First-principles data

With r2SCAN, we obtain for ordered K<sub>0.75</sub>Na<sub>0.25</sub>H (Pm-3m) a bulk modulus K of 16 GPa.

Calculations on ScAuSi (P-6m2) with r2SCAN+rVV10 yield a ρ<sub>calc</sub> of 8.54 g/cm^3, an atomisation energy per atom of 5.09 eV/atom and a N(E<sub>F</sub>) of 0.12 per eV per atom.

With r2SCAN, we obtain for Zr4CuP (P4/mcc) a ρ<sub>calc</sub> of 6.75 g/cm^3, an energy relative to competing phases of 65 meV per atom, an atomisation energy per atom of 5.63 eV/atom and a N(E<sub>F</sub>) of 0.81 per eV per atom.

Calculations on B2O3 (P21) with r2SCAN+rVV10 yield a ρ<sub>calc</sub> of 2.61 g/cm^3, an energy relative to competing phases of 54 meV per atom and an atomisation energy per atom of 6.76 eV/atom. As measured, B2O3 (amorphous) has a density of 1.844 g/cm³ (291 to 298 K). As measured, B2O3 (phase not stated) has a cohesive energy of 6.467 eV per atom (heats of formation).

Calculations on Tl2BaBr4 (Pmmn) with r2SCAN+rVV10 yield an energy relative to competing phases of 53 meV per atom.

Calculations on BC<sub>3</sub>N<sub>3</sub>Sr<sub>2</sub> (P-1) with r2SCAN yield an energy relative to competing phases of 417 meV per atom.

With r2SCAN, we obtain for CaGe<sub>2</sub>Pd<sub>2</sub> (P4/nmm) a solar absorptance of a flat surface of 30 %, a LSPR quality factor −ε′/ε″ (λ = 633 nm) of 1.12, a reflectance at 633 nm of 72 %, a T<sub>vis</sub> (daylight, 10 nm thick film) of 42 % and a reflectivity difference ΔR between polarisations at λ = 633 nm of 1 points.

With PET-OMAD-S (machine-learned potential), we obtain for As<sub>2</sub>CaZn<sub>2</sub> (P-3m1) a Hill shear modulus of 35.37 GPa, a Hill-averaged Young's modulus of 89.26 GPa, a C<sub>11</sub> of 128.9 GPa, a C<sub>12</sub> of 37.97 GPa, a C<sub>13</sub> of 33.17 GPa and a C<sub>33</sub> of 100.2 GPa.

With HSE06, we obtain for SnI2F2 (Cmce) a calculated minimum direct band gap of 1.34 eV.

Calculations on Lu<sub>3</sub>Ni<sub>2</sub> (R-3) with r2SCAN yield a formation energy from the elements of -0.36 eV/atom.

With PBEsol, we obtain for Ag<sub>2</sub>S (silver sulphide) (Pn-3m) (remark: doubtful) a V/N of 25.2 Å3/atom. In the lab, Ag2S (P21/c) shows a volume of 18.90 Å³/atom (diffraction).

With PBE, we obtain for the neutral Cu interstitial in ordered GaAs<sub>0.75</sub>P<sub>0.25</sub> (P-43m) (calculated in a cell of 32 atoms) a calculated maximum bandgap in the neighbourhood of the Fermi energy of 0.369 eV and a calculated HOMO-LUMO energy gap ΔE<sub>HL</sub> of 0.000 eV. Measurements on GaAs0.75P0.25 (alloy, F-43m) find a band gap of 1.72 eV (film, photoluminescence).

Calculations on the (0001) face of In<sub>3</sub>Sr (P6<sub>3</sub>/mmc) (d<sub>slab</sub> = 5.0 Å) with PBEsol (remark: doubtful) yield a density of states N(E) averaged over approximately E<sub>F</sub> ± 0.2 eV of 0.649 states/eV per atom.

Calculations on hcp lanthanum (P6<sub>3</sub>/mmc) with PBEsol yield a density of states N(E) averaged over approximately E<sub>F</sub> ± 0.2 eV of 1.831 states/eV per atom and an avg. Fermi velocity v<sub>F</sub> of 3.395 10⁵ m/s.

With r2SCAN, we obtain for AgMo<sub>2</sub>O<sub>8</sub>Sc (P-3m1) (remark: without LO-TO splitting) a highest optical phonon frequency at Γ of 976 cm⁻¹.

With a learned potential, in random cells that it relaxed and DFT didn't, we obtain for AsNbSi (P4/nmm) (pair: As Si) a chemical ordering energy predicted by a machine learning interatomic potential of 191 meV per atom.

Calculations on Pb2ThGe2O8 (P3) with r2SCAN yield a ρ<sub>calc</sub> of 7.25 g/cm^3, an energy relative to competing phases of 80 meV per atom and an atomisation energy per atom of 5.39 eV/atom.

With an independent-particle absorption spectrum (r2SCAN, shifted to HSE06's gap), we obtain for Hg<sub>2</sub>Nb<sub>2</sub>O<sub>6</sub>Se (C2) (gap: HSE06, wavelength: 589, thickness: 500) a calculated absorption onset relative to the band gap of 0.22 eV, a RI at 589 nm of 2.56 and an optical anisotropy Δn (589 nm) of 0.023.

Calculations on MoNbRhTi (F-43m) with SevenNet-0 (machine-learned potential) yield a formation energy from the elements of -0.44 eV/atom.

With r2SCAN, we obtain for AgAl (P4/nmm) a density of states N(E) averaged over approximately E<sub>F</sub> ± 0.2 eV of 0.364 states/eV per atom and an avg. Fermi velocity v<sub>F</sub> of 9.036 10⁵ m/s.

With HSE06, we obtain for Rb2KSc(BO3)2 (P-3m1) a formation energy from the elements of -2.50 eV/atom.

Calculations on Ba<sub>4</sub>CrF<sub>10</sub> (P-1) with r2SCAN+U yield a ρ<sub>calc</sub> of 5.04 g/cm^3.

Calculations on SnS<sub>2</sub> (tin(IV) sulfide) (Pc) with a calculation of effective masses (r2SCAN on HSE06+D3's structure, without spin-orbit coupling) (remark: or more) yield a highest hole effective mass in any crystal direction of 50 m_0.

With r2SCAN+U+rVV10, we obtain for Ca<sub>4</sub>FeO<sub>5</sub> (R-3m) a V/N of 12.8 Å3/atom.

With r2SCAN, we obtain for IrSbSn (P2/m) a ρ<sub>calc</sub> of 10.46 g/cm^3, an atomisation energy per atom of 4.55 eV/atom and a N(E<sub>F</sub>) of 0.53 per eV per atom.

With r2SCAN+rVV10, we obtain for AsAu<sub>2</sub>KP<sub>2</sub> (C2/c) a calculated minimum direct band gap of 1.23 eV.

Calculations on AgCuSe (copper silver selenide) (Pnma) with HSE06 yield a calculated E<sub>g</sub> of 0.69 eV.

With optB88-vdW, we obtain for a two-dimensional crystal of C (carbon) (R-3m) (3L) an energy of cleavage of 0.48 J/m^2.

With r2SCAN, we obtain for Be<sub>3</sub>Ni<sub>7</sub>Zn<sub>2</sub> (P4/mmm) a G-modulus of 91 GPa and a modulus of elasticity in tension of 237 GPa.

With r2SCAN, we obtain for GeNb<sub>6</sub>Sb (Pm-3) a bulk modulus K of 182 GPa.

With r2SCAN+U+rVV10, we obtain for Cl<sub>4</sub>MnZn (Fdd2) a magnetic moment per atom of 0.00 μB per atom.

With isotropic Eliashberg theory in PBEsol, we obtain for AuLa<sub>2</sub> (Cmc2<sub>1</sub>) an isotropic Eliashberg T<sub>c</sub> of 1.5 K.